{"formula": "NiFe2B", "sg": "Pnma", "xc": "r²SCAN", "elastic stiffness constant C11 [GPa]": 301, "elastic stiffness constant C12 [GPa]": 137, "elastic stiffness constant C13 [GPa]": 195, "elastic stiffness constant C22 [GPa]": 375, "elastic stiffness constant C23 [GPa]": 122, "elastic stiffness constant C33 [GPa]": 260}
{"formula": "monoclinic BiSrO3", "xc": "r²SCAN", "mean atoms-in-molecules (AIM) charge on Sr [e]": 1.63, "mean atoms-in-molecules (AIM) charge on Bi [e]": 2.24, "mean atoms-in-molecules (AIM) charge on O [e]": -1.29}
{"formula": "Mn2Sc2GeSiC(20-1) surface", "sg": "Cm", "case": "Ge termination above Mn", "xc": "r²SCAN", "workfunction [eV]": 4.67}
{"formula": "InCu4Y2Ge3", "sg": "P-4m2", "xc": "r²SCAN", "DOS(E_F) [per eV per atom]": 0.29}
{"formula": "MnPt3", "sg": "P4/mmm", "case": "+2.4% biaxial strain in the (001) plane", "xc": "PBEsol", "cell volume per atom [Å3/atom]": 14.6, "observed": "unstrained MnPt3 (Pm-3m): volume 14.83 Å³/atom (diffraction)"}
{"formula": "AcBr2F", "sg": "R3m", "xc": "vdW-DF-cx", "ρ [g/cc]": 5.83, "E_compound − E_competing phases [meV/atom]": 11}
{"formula": "BaMoSbO6", "sg": "P312", "xc": "r²SCAN+U", "electron effective mass m* [m_0]": 9.80}
{"formula": "URh3B", "sg": "Pm-3m", "xc": "PBEsol", "electron-phonon coupling strength in the minority spin channel": 0.082, "transport e-ph coupling strength of minority-spin electrons": 0.079}
{"formula": "Zr5Ru4Ag", "sg": "P4/mmm", "xc": "r²SCAN", "plasma frequency ω_p [eV]": 3.83, "square root of the mean-square Fermi velocity [×10⁵ m/s]": 4.98, "figure of merit ρ_0λ [×10⁻¹⁶ Ω m²]": 18.2, "minimum plasma frequency [eV]": 2.41, "ħω_p (max) [eV]": 4.36, "ρλ product along the best axis [×10⁻¹⁶ Ω m²]": 13.9}
{"formula": "InAuPr", "sg": "P-62m", "xc": "r²SCAN", "Pr 5d PDOS per atom integrated over occupied states": 2.2, "mean energy of the filled praseodymium 5d states measured from the Fermi level [eV]": -2.35, "Au 5d PDOS per atom integrated over occupied states": 9.5, "mean energy of the filled gold 5d states measured from the Fermi level [eV]": -5.06, "In 5s PDOS per atom integrated over occupied states": 1.2, "mean energy of the filled indium 5s states measured from the Fermi level [eV]": -5.70}
{"formula": "Gd3La5O12", "sg": "P1", "xc": "r²SCAN", "elastic stiffness constant C45 [GPa]": 8.9, "elastic stiffness constant C46 [GPa]": 0.4, "elastic stiffness constant C56 [GPa]": 0.2}
{"formula": "Bi2Mg2Ca", "sg": "P-3m1", "case": "holes in the valence band", "xc": "HSE06+SOC", "S (900 K, doping 1e+18 cm⁻³) [μV K⁻¹]": 36, "S (900 K, doping 1e+19 cm⁻³) [μV K⁻¹]": 287, "S (900 K, doping 1e+20 cm⁻³) [μV K⁻¹]": 154}
{"formula": "Ag3PdF8", "sg": "R-3m", "xc": "r²SCAN", "plasma frequency ω_p [eV]": 1.26, "square root of the mean-square Fermi velocity [×10⁵ m/s]": 1.48, "figure of merit ρ_0λ [×10⁻¹⁶ Ω m²]": 48.3, "minimum plasma frequency [eV]": 1.12, "ħω_p (max) [eV]": 1.33, "ρλ product along the best axis [×10⁻¹⁶ Ω m²]": 46.9}
{"formula": "double perovskite MoMgBa2O6", "case": "neutral O monovacancy (V_O), O-rich growth conditions", "xc": "r²SCAN", "formation enthalpy [eV]": 4.94}
{"formula": "AlOI(010) surface", "sg": "Pca2_1", "xc": "r²SCAN+rVV10", "VBM depth below vacuum [eV]": 5.64}
{"formula": "CoGd6Cl10", "sg": "P-1", "xc": "HSE06", "calculated band gap [eV]": 0.91}